{"compound": "Ge2SiN4", "space_group": "I-42d", "system": "uniaxial strain ε = -2% along [001]", "method": "evGW0@PBEsol", "calculated band gap [eV]": 4.52}
{"compound": "Sr10Al4Si6O", "space_group": "Immm", "method": "HSE06", "calculated band gap [eV]": 0.00}
{"compound": "orpiment (As2S3)", "system": "uniaxial strain ε = -2.4% along [001]", "method": "GW (G0W0@HSE06)", "calculated band gap [eV]": 2.97, "experiment": "unstrained As2S3 (monoclinic, P21/c): band gap = 2.5 eV"}
{"compound": "Ba2ScSbO6", "space_group": "Fm-3m", "method": "r²SCAN", "calculated band gap [eV]": 4.14, "experiment": "band gap = 4.2 eV (powder, diffuse reflectance)"}
{"compound": "BaIr2Si2", "space_group": "Fddd", "method": "HSE06", "calculated band gap [eV]": 0.00}
{"compound": "AgSeF5", "space_group": "Pnma", "method": "r2SCAN+rVV10", "calculated band gap [eV]": 3.69}
{"compound": "ordered Cd0.5Zn0.5I2", "space_group": "P-43n", "method": "HSE06", "calculated band gap [eV]": 3.94}
{"compound": "RaVN2", "space_group": "Cmce", "method": "r²SCAN", "calculated band gap [eV]": 0.17}